* TaNi2Ir (P4/mmm): r²SCAN absorptive part of the interband relative permittivity at 0.5 eV 20, absorptive part of the interband relative permittivity at 0.75 eV 22, absorptive part of the interband relative permittivity at 1 eV 31, absorptive part of the interband relative permittivity at 1.25 eV 35, absorptive part of the interband relative permittivity at 1.5 eV 36, absorptive part of the interband relative permittivity at 2 eV 52
* kesterite-type ZnCu2SiTe4: r²SCAN ΔEf -0.2 eV atom⁻¹
* kagome Sn2Fe3: RPBE magnetization M 1.3 Bohr magnetons per atom; vs observed: net moment = 1.18 μB/atom (roughly, at 5 K)
* MoV (#59), (100) surface plane, d_slab = 9.2 Å: HISS work function Φ 4.0 eV
* CuGeP2 (#25): GGA-PBEsol volume per atom 18 A^3/atom
* Sc2WRh5B2 (P4/mbm): r²SCAN unscreened Drude ħω_p 3.99 eV, lowest unscreened intraband plasma energy over electric-field directions 2.21 eV, lowest bulk plasmon energy 15.04 eV, solar energy absorption of an opaque layer 47 %, light transmittance τv of a 10 nm layer 26 %, spectral width of the hyperbolic regime 0.00 eV
* manganese sesquioxide (#15): r2SCAN+U C44 70.9 GPa, C55 103 GPa, C66 56.0 GPa, C15 -7.9 GPa, C25 13.1 GPa, C35 2.8 GPa
* Cu8Sr16O23 (#2): r2SCAN+U magnetization M 0.0 Bohr magnetons per atom